DFT results

* Sr3V2H2O5 (Immm), at 300 K: DFT (r2SCAN) percentage ratio of third-order to harmonic forces under classical thermal sampling 14, percentage contribution of four-phonon processes to the scattering of heat-carrying phonons 7, percentage contribution of tunneling to thermal conductivity 4
* Ba1 Fe1 I1 O6 (P312), (11-20) surface plane, 7.9 Å thick film: HSE12s (remark: not the ground state) calculated band gap 1.1 eV
* F1 Na3 Te1 (Pm-3m): DFT (PBEsol) lowest zone-centre optic mode frequency (negative when imaginary) 107.8 cm^-1, one-third of the trace of the high-frequency dielectric tensor 4.155, directionally averaged long-wavelength refractive index 2.038, extraordinary minus ordinary refractive index 0.000
* tetragonal HfO2 (100) with a cubic Si (100) overlayer, coincidence cell 2: r2SCAN+rVV10 with HSE06 band edges valence band offset (Si relative to HfO2) 3.79 eV, conduction band offset (Si relative to HfO2) -1.40 eV [lab value: the interface of Si with HfO2: valence band offset 3.04 eV (Si's edge is the higher, high-k gate stack on Si), conduction band offset 1.5 eV (HfO2's edge is the higher, approximate)]
* Cu2SiSe3 (Cc), Mg on Cu's site, site 4a at 0 0.09 0, in the growth that favours it most: r2SCAN with HSE06 band edges charge-state +1 formation energy (EF at the VB maximum) 0.25 eV, charge-state 0 formation energy (EF at the VB maximum) 1.64 eV, charge-state -1 formation energy (EF at the VB maximum) 3.26 eV
* Ag1 La2 O1 P2 (C2/m), Cd incorporated on the Ag sublattice (CdAg), 1 of 6 replaced: hybrid DFT (HSE06) calculated largest gap near EF 0.522 eV, calculated HOMO-LUMO energy gap ΔEHL 0.000 eV
* Cd0.5Sr0.5CN2 (R-3m), chemically disordered alloy: hybrid DFT (HSE06) calculated SOC-corrected band gap 3.94 eV
* Cd1 Te2 Zn1 (P3m1), Li incorporated on the Cd sublattice (LiCd), optimal growth conditions for forming the defect: r2SCAN+rVV10 with HSE06 band edges charge-state 0 formation energy (EF at the VB maximum) 0.71 eV, charge-state -1 formation energy (EF at the VB maximum) 0.79 eV
* Ag3 Br8 K2 (C2/m): r2SCAN+rVV10 magnetic moment 0.0 Bohr magnetons per atom
* As2 Ba2 Mn1 O2 Zn2 (I4/mmm): DFT (r2SCAN) rate of change of the top mode's frequency with pressure 6.4 cm-1/GPa, Grüneisen parameter of the highest-frequency mode 1.03, smallest Gruneisen parameter of phonon modes at 50 cm-1 and above 0.69, bulk modulus B 63 GPa
* Fe3 Mn1 Ti2 (P6_3/mmc), (10-10) surface plane: DFT (r2SCAN) hydrogen adsorption energy calculated with the r²SCAN functional -0.97 eV, oxygen adsorption energy calculated with the r²SCAN functional -3.02 eV, difference in adsorption energies (H minus O) at the r²SCAN level 2.05 eV
* AgBi2IrO8 (Cmmm): DFT (r2SCAN) (remark: metallic, and in good metals electrons carry most of the heat) Pugh's ratio B/G 2.81, longitudinal sound velocity 4.70 km/s, transverse elastic wave velocity vt 2.31 km/s, vm 2.59 km/s, Debye characteristic temperature 326 K, minimum lattice thermal conductivity κ_min 0.92 W/m-K
* Li2Ga (Cmcm): SevenNet-0 (machine-learned potential) V/N 16 A^3/atom [lab value: volume 15.83 Å³/atom (diffraction)]
* NiRhPd (Cm): DFT (r2SCAN) magnetic moment 0.7 Bohr magnetons per atom
* Co1 Mg2 (I4/mcm): DFT (r2SCAN) resistivity–mean free path product along the worst axis 18.1 ×10⁻¹⁶ Ω m², degree of spin polarization of the current 81 %
* Hg1 O8 Pu1 S2 (C2/m): r2SCAN+rVV10 DOS(EF) 0.15 per eV per atom
* trigonal Si3N4 (10-10) covered by hexagonal Ti2AlC (0001): r2SCAN+rVV10 with HSE06 band edges (remark: this method failed a lab check: a barrier's change between two metals on one substrate) electron Schottky barrier 3.64 eV, hole Schottky barrier 2.51 eV
* Ag2 Cl6 Rb2 Sn1 (C2/m): r2SCAN+rVV10 shifted to the HSE06 gap E_onset (direct absorption, α = 1/μm) 3.16 eV, calculated absorption onset relative to the band gap 0.03 eV, E_onset (direct absorption, α = 10/μm) 3.55 eV, direct absorption coefficient at 589 nm 0.00 per μm, ideal solar cell efficiency η (thickness L = 0.5 μm, direct absorption) 2.9 %
* PdUSe3 (Pnma): DFT (r2SCAN) ΔHf -1.1 eV atom⁻¹
* monoclinic HfO2 (P21/c), Ca on Hf's site next to Sn on Hf's site: DFT (r2SCAN) (remark: the host may rearrange around Ca_Hf–Sn_Hf(0)) charge-state transition level (0/2−) referenced to the VBM 0.50 eV
* Ge1 O4 Sn1 (Cmmm), Ge on the Sn site (GeSn): r2SCAN with HSE06 band edges unpaired-electron count n_unp at a net charge of +1 1, unpaired-electron count n_unp at a net charge of 0 0.00
* Br10 Ni1 Y6 (P-1): r2SCAN+rVV10 average Y Bader charge 1.77 e, average Ni Bader charge -2.98 e, average Br Bader charge -0.76 e
* Bi1 C2 Zr3 (P6_3/mmc): DFT (r2SCAN) Zr 4d PDOS per atom integrated over occupied states 2.9, C 2p PDOS per atom integrated over occupied states 3.3, carbon 2p band centre (filled states only, Fermi level at zero) -3.38 eV, Bi 6s PDOS per atom integrated over occupied states 1.7, bismuth 6s band centre (filled states only, Fermi level at zero) -11.76 eV, Bi 6p PDOS per atom integrated over occupied states 3.4
* Cs1 F6 Hg1 Sc1 (P312): DFT (r2SCAN) distance to the convex hull 47 meV per atom, cohesive energy of the solid 4.25 eV atom⁻¹, crystal density 4.32 g cm⁻³, energy of formation including the spin-orbit interaction -3.084 eV atom⁻¹